DFT results

According to r²SCAN, monoclinic HgZn<sub>4</sub>SeTe<sub>4</sub> (space group Cm, No. 8) has a mean atomic volume of 29 Å^3/atom. According to r²SCAN, orthorhombic LaAgAuSi<sub>2</sub> (space group F222, No. 22) has a mean atomic volume of 20 Å^3/atom. At the r²SCAN level, orthorhombic HfTaN<sub>3</sub> (space group Pnma, No. 62) shows a mean atomic volume of 11 Å^3/atom. According to r²SCAN, monoclinic FeSi<sub>3</sub> (space group C2/c, No. 15) has a mean atomic volume of 14 Å^3/atom. According to r²SCAN, tetragonal Ba<sub>3</sub>TiTa<sub>4</sub>O<sub>15</sub> (space group P4/mbm, No. 127) has a mean atomic volume of 14 Å^3/atom. At the PBEsol level, tetragonal TaNbMo<sub>6</sub> (space group P4/mmm, No. 123) (1 + 1 superlattice) shows a mean atomic volume of 16 Å^3/atom. At the r²SCAN level, monoclinic CaSbO<sub>2</sub>Br (space group P2<sub>1</sub>/m, No. 11) shows a mean atomic volume of 20 Å^3/atom. According to PET-OMAD-S (machine-learned potential), orthorhombic Ag<sub>4</sub>CdHgBr<sub>8</sub> (space group Amm2, No. 38) has a mean atomic volume of 31 Å^3/atom. According to r²SCAN, tetragonal Mg<sub>5</sub>SeS<sub>4</sub> (space group I4/mmm, No. 139) has a mean atomic volume of 18 Å^3/atom. According to r²SCAN, cubic SrPdSe (space group F-43m, No. 216) has a mean atomic volume of 24 Å^3/atom. According to PBEsol, rhombohedral BaLa<sub>2</sub>Cu (space group R-3m, No. 166) has a mean atomic volume of 35 Å^3/atom. At the r²SCAN level, UBC (space group Cmcm) shows a mean atomic volume of 12 Å^3/atom. According to r²SCAN+rVV10, orthorhombic lanthanum ditelluride (LaTe<sub>2</sub>) (space group Pma2, No. 28) has a mean atomic volume of 32 Å^3/atom. Measurements on LaTe2 (P4/nmm) find a volume of 31.74 Å³/atom (diffraction). According to r²SCAN, rhombohedral Pd<sub>4</sub>AsN<sub>7</sub> (space group R3, No. 146) has a mean atomic volume of 12 Å^3/atom. At the EAM (force field) level, orthorhombic ZrTaAu<sub>8</sub> (space group Cmmm, No. 65) (remark: doubtful: it relaxed to a cell whose proportions differ from the given one's by over 8%) shows a mean atomic volume of 18 Å^3/atom. According to EAM (force field), monoclinic FeMoCo<sub>16</sub> (space group C2/m, No. 12) has a mean atomic volume of 11 Å^3/atom. At the PBEsol level, tetragonal Sm<sub>2</sub>ZnAl (space group P4/mmm, No. 123) shows a mean atomic volume of 24 Å^3/atom. According to TM, LuPdCuSn (space group F-43m) has a mean atomic volume of 18 Å^3/atom. At the r²SCAN level, Ba2BiCmO6 (space group P21/c) shows a mean atomic volume of 17 Å^3/atom. At the r²SCAN level, tetragonal Ni<sub>5</sub>CuSbSe<sub>2</sub> (space group I4mm, No. 107) shows a mean atomic volume of 14 Å^3/atom. According to r²SCAN, tetragonal La<sub>4</sub>CuZn (space group P4/mmm, No. 123) has a mean atomic volume of 30 Å^3/atom. According to PBEsol, tetragonal CaSnTe<sub>2</sub> (space group P4/mmm, No. 123) has a mean atomic volume of 31 Å^3/atom. According to r²SCAN+rVV10, triclinic C<sub>4</sub>H<sub>3</sub>BrO<sub>4</sub> (space group P-1, No. 2) has a mean atomic volume of 11 Å^3/atom. Measurements on C4H3BrO4 (P-1) find a volume of 12.33 Å³/atom (299 K, diffraction). According to r²SCAN+rVV10, LaBiSb (space group Cmce) has a mean atomic volume of 32 Å^3/atom. At the PBEsol level, rhombohedral MgZnO<sub>2</sub> (space group R3m, No. 160) (+3.6% biaxial strain in the (10-10) plane) shows a mean atomic volume of 12 Å^3/atom. According to optB88-vdW, beta-germanium nitride (at 15 GPa) has a mean atomic volume of 12 Å^3/atom. According to PET-OMat-S (machine-learned potential), hexagonal tricobalt nitride (Co<sub>3</sub>N) (space group P6<sub>3</sub>22, No. 182) has a mean atomic volume of 10 Å^3/atom. At the PBEsol level, CsKScInCl6 (space group R3) shows a mean atomic volume of 31 Å^3/atom. According to r²SCANh, cubic RhAsSe (space group P2<sub>1</sub>3, No. 198) has a mean atomic volume of 18 Å^3/atom. At the r²SCAN level, rhombohedral Ba<sub>7</sub>Ir(BO<sub>3</sub>)<sub>6</sub> (space group R-3, No. 148) shows a mean atomic volume of 15 Å^3/atom. At the r²SCAN+rVV10 level, orthorhombic Cs<sub>2</sub>RbMgBr<sub>5</sub> (space group Immm, No. 71) shows a mean atomic volume of 38 Å^3/atom. According to HSE06, RhCoRu2Ni2 (space group Cm) (remark: doubtful) has a mean atomic volume of 13 Å^3/atom.